{"formula": "KHg2InSe4", "sg": "I222", "xc": "PET-MAD-S 1.6+D3(BJ) (machine-learned potential)", "mean atomic volume [Å^3/atom]": 30.2}
{"formula": "AgMgAlF6", "sg": "No. 163", "xc": "r2SCAN", "energy above the convex hull [meV atom⁻¹]": 39, "E_coh [eV atom⁻¹]": 4.73, "ρ_calc [g/cc]": 3.90}
{"formula": "Ca2Ni4InAs3", "sg": "P-4m2", "xc": "r2SCAN", "average Bader volume per Ca atom [Å3]": 13.2, "average Bader volume per Ni atom [Å3]": 14.7, "average Bader volume per In atom [Å3]": 19.1, "average Bader volume per As atom [Å3]": 21.2}
{"formula": "rocksalt common salt", "sg": "No. 225", "xc": "r²SCAN+D4", "polycrystalline shear modulus G [GPa]": 17.6, "polycrystalline Young's modulus E [GPa]": 43.6, "Poisson coefficient ν in the isotropic approximation": 0.242, "C11 [GPa]": 61.7, "C12 [GPa]": 11.5, "C13 [GPa]": 11.5, "measured": "shear modulus = 15 GPa (halite), Young's modulus = 40 GPa (polycrystal, hot forged), Poisson's ratio = 0.25 (cubic, polycrystal, 293 K), C11 = 48.7 GPa (single crystal, 300 K), C12 = 12.6 GPa (NaCl structure, 298 K, adiabatic)"}
{"formula": "CaMg2As2", "sg": "No. 164", "case": "holes", "xc": "r²SCAN + SOC", "thermopower S with 1e+18 carriers/cm³ at 600 K [uV/K]": 536, "thermopower S with 1e+19 carriers/cm³ at 600 K [uV/K]": 342, "thermopower S with 1e+20 carriers/cm³ at 600 K [uV/K]": 177, "thermopower S with 1e+21 carriers/cm³ at 600 K [uV/K]": 80}
{"formula": "SrTa4O11", "sg": "No. 182", "xc": "HSE06", "clamped-ion dielectric permittivity ε(∞)": 4.41, "refractive index": 2.10, "refractive index anisotropy (Δn)": 0.060, "R (below Eg)": 0.126, "electronic polarizability αe [Å³ per formula unit]": 26.7}
{"formula": "ScPtP", "sg": "No. 62", "xc": "r²SCAN + SOC", "remark": "The undoped crystal's own electrons and holes change the coefficient by 10 μV/K or more up to 10²⁰ per cm³ at 300 K, up to 10²¹ at 600 K and up to 10²¹ at 900 K, and the second set's often at heavier doping and lower temperature too. Those values, of which some even have their sign reversed, hang on the overlap, and on giving electrons and holes the same relaxation time. r2SCAN can close a real gap. HSE06 gives these bands no gap", "intrinsic carrier concentration ni at T = 300 K [cm^-3]": 1e+20, "intrinsic carrier concentration ni at T = 600 K [cm^-3]": 1.5e+20, "intrinsic carrier concentration ni at T = 900 K [cm^-3]": 2.4e+20}
{"formula": "Zr2Cu2Zn15", "sg": "No. 166", "xc": "r2SCAN", "net magnetic moment μ [μ_B/atom]": 0.00}
{"formula": "orthorhombic perovskite lanthanum indium oxide", "xc": "r2SCAN", "energy above the convex hull [meV atom⁻¹]": 0.0, "E_coh [eV atom⁻¹]": 5.77, "ρ_calc [g/cc]": 7.12}
{"formula": "Cu3NbTe3S", "sg": "No. 160", "xc": "r²SCAN + SOC", "remark": "The undoped crystal's own electrons and holes change the coefficient by 10 μV/K or more up to 10¹⁸ per cm³ at 900 K, and the second set's often at heavier doping and lower temperature too. Those values hang on the gap, and on giving electrons and holes the same relaxation time. r2SCAN usually makes a gap too narrow. HSE06 gives these bands a gap of 1.39 eV", "intrinsic a-axis thermopower at 600 K [uV/K]": 357, "intrinsic a-axis thermopower at 900 K [uV/K]": 245, "Seebeck tensor component Scc at 600 K without doping [uV/K]": 218, "Seebeck tensor component Scc at 900 K without doping [uV/K]": 209}
{"formula": "Ba2SrO3", "sg": "Immm", "case": "at 300 K", "xc": "r2SCAN", "median mean free path of heat carriers [nm]": 17, "thermal-conductivity-weighted median phonon group velocity [km/s]": 2.5, "κ-weighted median phonon relaxation time [ps]": 6.3}
{"formula": "Co2PdPtGe2", "sg": "No. 99", "xc": "r²SCAN+DMFT at 600 K with a fixed double counting", "share of the density of states projected onto magnetic ions at the poorer gap edge in dynamical mean-field theory (0 if there is no gap or a wide band sets it) [%]": 0.00}